Simulation summary

At the r2SCAN with HSE06 band edges level, O vacancy in Ba2SrSeO6 (Fm-3m) (remark: further charges may be stable) shows a (2+/+) double donor level above the valence band of 2.18 eV, a (2+/+) double donor level below the conduction band of 2.38 eV, a (+/0) donor level above the valence band of 2.31 eV and a (+/0) donor level below the conduction band of 2.26 eV.
At the HSE06 with r2SCAN's spin-orbit shift level, Sb2Te2Se on Bi2Te3 shows a calculated band gap of the top layer of 0.762 eV.
According to r2SCAN meta-GGA, hexagonal GdHg3 (P6_3/mmc) has a modulus of elasticity in shear of 18 GPa and a Young's modulus of 50 GPa.
At the r2SCAN+rVV10 level, the BaZrN2(001)/As2Te3(100) interface shows an interfacial work of separation of 0.49 J/m2, a shortest interatomic distance across the interface of 2.11 Å and an interface dipole potential step ΔV of -2.43 eV.
At the r2SCAN meta-GGA level, CaSn2O4 (Imma) shows a Fröhlich α (electrons) of 1.80, a conduction-band polaron binding energy of 98 meV, an electron effective mass including polaronic renormalisation of 0.81 m_0, a dimensionless Fröhlich hole–phonon coupling constant of 2.11, a binding energy of the hole polaron of 119 meV and a m* (hole polaron) of 1.3 m_0.
At the r2SCAN+U+rVV10 shifted to the HSE06 gap level, MnF4 (P21/c) shows a refractive index n (λ → ∞) of 1.73, an electronic contribution to the dielectric constant of 2.98, a n(589 nm) of 1.76, a double refraction at long wavelengths of 0.063, a Δn at 589 nm of 0.068 and a νd of 29.
At the r2SCAN+SOC level, n-type carriers in monoclinic SrPtGeO5 (C2/c) (remark: The undoped crystal's own electrons and holes change the coefficient by 10 μV/K or more up to 10¹⁸ per cm³ at 600 K and up to 10¹⁹ at 900 K, and the second set's often at heavier doping and lower temperature too. Those values hang on the gap, and on giving electrons and holes the same relaxation time. r2SCAN usually makes a gap too narrow. HSE06 gives these bands a gap of 1.90 eV) shows a thermopower S with 1e+18 carriers/cm³ at 900 K of -98 μV K⁻¹, a thermopower S with 1e+19 carriers/cm³ at 900 K of -226 μV K⁻¹, a thermopower S with 1e+20 carriers/cm³ at 900 K of -261 μV K⁻¹ and a thermopower S with 1e+21 carriers/cm³ at 900 K of -113 μV K⁻¹.
As measured, ZnSe (F-43m) has a formation enthalpy of -163 kJ/mol (298 K). According to r2SCAN meta-GGA, sphalerite zinc selenide has an enthalpy of formation of -0.85 eV atom⁻¹.
According to r2SCAN meta-GGA, rhombohedral BaHf4(PO4)6 (R-3) (calculated at 300 K) has a cubic force at classical thermal amplitudes (% of harmonic) of 12.
According to r2SCAN meta-GGA, the PdCoO2/CdTe(001) contact has an energy per unit interface area of -1.12 J/m2.
According to DFT (PBEsol), tetragonal NpRh2Ge2 (I4/mmm) (uniaxially strained by +1.5% along [001]) has an average lateral strain of -0.440 %.
According to r2SCAN meta-GGA, orthorhombic Mg6AlBi (Amm2) has an interband contribution to ε2 at 3 eV of 6.4 and an interband contribution to ε2 at 5 eV of 1.4.
According to r2SCAN+SOC, n-type carriers in tetragonal AgBiMo4O14 (I4) has a largest ratio of power factor to scattering time at 300 K of 6.5 ×10¹⁰ W/(m K² s), a largest ratio of power factor to scattering time at 600 K of 9.9 ×10¹⁰ W/(m K² s) and a largest ratio of power factor to scattering time at 900 K of 10 ×10¹⁰ W/(m K² s).
At the r2SCAN meta-GGA level, CaZnSiO4·H2O (Cc) shows a distance between the nearest hydrogen and oxygen atoms of 0.99 Å, a distance between the nearest silicon and oxygen atoms of 1.62 Å, a distance between the nearest zinc and oxygen atoms of 1.94 Å and a distance between the nearest calcium and oxygen atoms of 2.30 Å.
At the r2SCAN meta-GGA level, hexagonal Ti7Bi2 (P-62m) shows a worst-axis resistivity scaling figure of merit ρ0 × λ of 37.1 ×10⁻¹⁶ Ω m² and a degree of transport spin polarisation of 11 %.
At the HSE06 hybrid DFT level, Sr3GaSb3 (P21/c) shows a calculated lowest direct bandgap of 0.89 eV, a calculated band gap including spin-orbit coupling of 0.59 eV and a calculated min. direct gap (incl. SOC) of 0.69 eV.
According to HSE06 hybrid DFT, orthorhombic Mg2CdSe2S (Cmc2_1) has an enthalpy of formation of -1.23 eV atom⁻¹.
At the r2SCAN meta-GGA level, trigonal MgGeSe2 (P-3m1) shows a (Vxx − Vyy)/Vzz at the Se site of 0.00.
According to r2SCAN with HSE06 band edges, vanadium incorporated on the zinc sublattice in orthorhombic Sr2ZnO3 (Pnma) has a full width at half maximum of the emission band at 300 K for electron capture at charge +3 of 0.73 eV.
According to r2SCAN meta-GGA, monoclinic Ca4PdCu (C2/c) has a ħω_p of 2.98 eV, a root-mean-square Fermi velocity of 4.32 ×10⁵ m/s, a ρλ of 25.5 ×10⁻¹⁶ Ω m², a lowest plasma frequency ωp of 2.57 eV, a ħω_p (max) of 3.57 eV and a ρλ product along the best axis of 18.7 ×10⁻¹⁶ Ω m².
According to r2SCAN+rVV10, monoclinic KLaSiSe4 (P2_1) has an electric field gradient (EFG) Vzz at potassium nuclei of 0.83 ×10²¹ V/m², a (Vxx − Vyy)/Vzz at the K site of 0.41, a magnitude of the K quadrupole coupling constant of 1.21 MHz, a highest K NQR frequency of 0.623 MHz, an electric field gradient (EFG) Vzz at lanthanum nuclei of -6.96 ×10²¹ V/m² and a (Vxx − Vyy)/Vzz at the La site of 0.64.
Experiment gives CrPt3 (Pm-3m) a volume of 14.52 Å³/atom (diffraction). At the PET-OMat (a learned potential that was trained on PBE), at its own relaxed structure and not DFT's level, Cu3Au-type CrPt3 shows a volume per atom of 14.9 Å3/atom.
At the HSE06+SOC level, electrons in AlF3 (Pm-3m) shows a thermopower S with 1e+18 carriers/cm³ at 900 K of -561 μV K⁻¹, a thermopower S with 1e+19 carriers/cm³ at 900 K of -364 μV K⁻¹ and a thermopower S with 1e+20 carriers/cm³ at 900 K of -178 μV K⁻¹.
At the HSE06 hybrid DFT level, Ni4TiGeO8 (F-43m) shows a calculated lowest direct bandgap of 4.18 eV.
At the r2SCAN+rVV10 level, Mg3Cd2O4(OH)2 (P-3m1) shows an electron DOS effective mass of 0.38 m_0, an effective density of states for electrons at T = 300 K of 5.8e+18 per cm³, a splitting between the lowest and second-lowest conduction bands of 1.04 eV, an effective hole mass of 3.5 m_0, a m*_DOS,h of 5.7 m_0 and a valence band effective density of states Nv at 300 K of 3.4e+20 per cm³.
According to r2SCAN+rVV10, cubic Rb2LiLuCl6 (Fm-3m) has a distance between the nearest lithium and chlorine atoms of 2.52 Å, a distance between the nearest lutetium and chlorine atoms of 2.56 Å and a distance between the nearest rubidium and chlorine atoms of 3.59 Å.
According to r2SCAN+rVV10, Pm-3n Mo3Si(110) on C2/m CuAl(001) has an interfacial work of separation of 4.52 J/m2, a shortest interatomic distance across the interface of 2.49 Å and a contact potential of -0.507 eV.
At the r2SCAN meta-GGA level, Sc2NiGe (P21/m) shows an electron occupation of the 3d subshell per scandium atom of 1.8, a band center ε_3d − EF of occupied Sc states of -1.91 eV, an electron occupation of the 3d subshell per nickel atom of 8.9, a band center ε_3d − EF of occupied Ni states of -2.05 eV, an electron occupation of the 4s subshell per germanium atom of 1.5 and a band center ε_4s − EF of occupied Ge states of -8.92 eV.
At the r2SCAN+SOC level, monoclinic CsRb2AlS3 (C2/m) shows a valence-band spin-splitting energy of 0.00 meV, a spin-splitting parameter α of the valence band of 0.00 eV Å, a conduction-electron spin splitting of 0.00 meV and a spin-splitting strength α in the conduction band of 0.00 eV Å.
At the DFT (PBEsol) level, MnPd3PtNi3 (P-4m2) (remark: doubtful) shows a magnetic moment of 0.76 μB/atom.
According to r2SCAN meta-GGA, orthorhombic Mg2Pd5P (Pbam) has a Pd 4d partial density of states at the Fermi level per eV per Pd atom of 0.27 and a P 3p partial density of states at the Fermi level per eV per P atom of 0.43.
According to r2SCAN meta-GGA, Ba2Au6ZnGa (R-3m) has an ε1 at 633 nm of -5.7 and an imaginary relative permittivity (2nk) at 633 nm of 14.